Simulation summary

| Compound | Symmetry | Case | Method | Remark | Result | measured |
|---|---|---|---|---|---|---|
| Ac₂C₂I | C2/c, No. 15 | - | r²SCAN+rVV10 | - | zz component of the Ac electric-field-gradient tensor in its principal axis system -11.1 ×10²¹ V/m²; asymmetry parameter of the electric field gradient at Ac 0.26; zz component of the C electric-field-gradient tensor in its principal axis system -3.72 ×10²¹ V/m²; asymmetry parameter of the electric field gradient at C 0.57; zz component of the I electric-field-gradient tensor in its principal axis system 9.02 ×10²¹ V/m²; asymmetry parameter of the electric field gradient at I 0.86 | - |
| La₄Cd₃In | R-3m, No. 166 | - | DFT-r2SCAN | - | saturation magnetic polarisation J_s 0.091 T; spin polarization of the density of states at the Fermi level 20 % | - |
| Li₃TaO₄ | C2/m, No. 12 | - | DSH | - | computed min. direct gap 5.600 eV | Li3TaO4 (alloy, Fm-3m): smallest direct gap 4.95 eV (diffuse reflectance) |
| Sr₂PtSbO₆ | C2/m, No. 12 | 600 K | DFT-r2SCAN | - | frequency at 50% cumulative lattice thermal conductivity for 100 nm grains 69 cm⁻¹; frequency at 90% cumulative lattice thermal conductivity for 100 nm grains 328 cm⁻¹ | - |
| a-Hf₀.₆Tb₀.₄O₁.₈/single-layer WSe₂ gate stack | - | - | dielectric-dependent PBE0 | a learned potential made the glass; this method failed its lab check; 4f levels left out | computed insulator band gap 6.016 eV | - |
| MoF₆ | Pnma, No. 62 | - | r²SCAN+rVV10 | - | closest Mo–F contact distance 1.83 Å | - |
| LaAgSi | P63/mmc | - | DFT-r2SCAN | - | La 5d PDOS at E_F (states/eV/La atom) 0.29; La 4f PDOS at E_F (states/eV/La atom) 0.020; Ag 4d PDOS at E_F (states/eV/Ag atom) 0.031; Si 3p PDOS at E_F (states/eV/Si atom) 0.070 | - |
| A15 Ti₃Pt | - | - | DFT-r2SCAN | - | first moment of the normalized titanium partial phonon density of states 204 cm⁻¹; first moment of the normalized platinum partial phonon density of states 111 cm⁻¹ | - |